Calculated properties

Crystal & Space group & System & Theory & Remark & Highest Γ-point phonon frequency [cm⁻¹] & lab value \\
\hline
F6 He2 Sr1 Ti1 & Fm-3m, cubic & - & DFT-PBEsol & without LO-TO splitting & 632 & - \\
Rh1 Sb1 Se1 & P213, cubic & under an applied pressure of 10 GPa & DFT-r2SCAN & without LO-TO splitting & 272 & - \\
chromium monogermanide & P213, cubic & - & DFT-r2SCAN & without LO-TO splitting & 289 & - \\
As1 Fr1 Na2 Se4 & I-42m, tetragonal & in the FrNa2AsS4 lattice & DFT-r2SCAN & without LO-TO splitting & 307 & - \\
Bi4 S3 Se1 Te2 & R3m, rhombohedral & - & PET-MAD-S 1.6+D3(BJ) (machine-learned potential) & without LO-TO splitting & 246 & - \\
Ir3 Ta1 & P63/mmc, hexagonal & - & DFT-HSE06 & without LO-TO splitting & 217 & - \\
tungsten & P6/mmm, hexagonal & - & DFT-PBEsol & without LO-TO splitting & 175 & - \\
Ga1 Mo1 Nb1 Sc1 & P4mm, tetragonal & (110) biaxial strain, ε = +1% & PET-OMat-S (machine-learned potential) & without LO-TO splitting & 246 & - \\
Al4 C2 Mn1 Re3 Y2 & Fmmm, orthorhombic & - & DFT-PBEsol & without LO-TO splitting & 834 & - \\
Al6P5As & C222 & +1.6% uniaxial strain along [010] & DFT-PBEsol & without LO-TO splitting & 444 & - \\
aluminum monoxycarbide & I-42d, tetragonal & - & MACE-MPA-0 (machine-learned potential) & without LO-TO splitting & 815 & - \\
barium aluminate & P212121, orthorhombic & - & DFT-r2SCAN & without LO-TO splitting & 942 & - \\
K3 Nb1 O2 S2 & Fmm2, orthorhombic & - & DFT-PBEsol & without LO-TO splitting & 819 & - \\
delafossite LaCuO2 & - & (0001) biaxial strain, ε = +2.4% & DFT-PBEsol & without LO-TO splitting & 646 & unstrained LaCuO2 (3-layer polytype, R-3m): highest zone-centre phonon = 652 cm⁻¹ (powder, Raman) \\
Al2 Ge1 Te1 & I-42d, tetragonal & - & PET-OMAD-S (machine-learned potential) & without LO-TO splitting & 383 & - \\
dinickel germanide & P63/mmc, hexagonal & - & SevenNet-l3i5 (machine-learned potential) & without LO-TO splitting & 274 & - \\